Calculated properties

When Mg2As2O7 (C2/m) at ambient pressure is measured, the volume is 11.77 Å³/atom (diffraction). Calculations on Mg2As2O7 [C2/m] (at 15 GPa) with r2SCAN yield a volume of 11 Å³ per atom.
Calculations on V2RhIr9 [P4/mmm, #123] with r2SCAN yield a volume of 14 Å³ per atom.
With r2SCAN, we obtain for ZnMnS2 [R3m, #160] a volume of 20 Å³ per atom.
Measurements on C4H20N4O6P2Zn (P21/c) find a volume of 8.36 Å³/atom (293 K, diffraction). With r2SCAN+rVV10, we obtain for C4H20N4O6P2Zn [P2_1/c, #14] a volume of 8 Å³ per atom.
With r2SCAN, we obtain for SrY2Ge2 [P4/mbm, #127] a volume of 26 Å³ per atom.
Calculations on Sn5STe4 [R-3m] (at 6 GPa) with N12 yield a volume of 27 Å³ per atom.
With MACE-MPA-0 (machine-learned potential), we obtain for NbOs3 [Pm-3m, #221] a volume of 15 Å³ per atom.
With r2SCAN, we obtain for ScLiGaAl [Pmmm, #47] a volume of 17 Å³ per atom.
With r2SCAN, we obtain for LiAc2BiS5 [Cmc2_1, #36] a volume of 24 Å³ per atom.
Calculations on Cs2H2Po [C2/c, #15] with r2SCAN+rVV10 yield a volume of 36 Å³ per atom.
With PET-MAD-S 1.6+D3(BJ) (machine-learned potential), we obtain for Sn2HfGeN4 [Cm, #8] (+2% uniaxial strain along [010]) a volume of 15 Å³ per atom.
With r2SCAN, we obtain for Ti2PdSi2 [Immm, #71] a volume of 15 Å³ per atom.
Calculations on Ti6PdPt [Pm-3, #200] (+0.75% biaxial strain in the (110) plane) with PBEsol yield a volume of 16 Å³ per atom.
Calculations on Tl2Cu(SeO4)2·6H2O Tutton's salt with r2SCAN yield a volume of 11 Å³ per atom.
With r2SCAN+U+rVV10, we obtain for Cs2RbFeCl6 [Fm-3m, #225] a volume of 32 Å³ per atom.
Calculations on AgSc4AlSe8 [P-42m, #111] (-1.2% uniaxial strain along [100]) with PBEsol yield a volume of 27 Å³ per atom.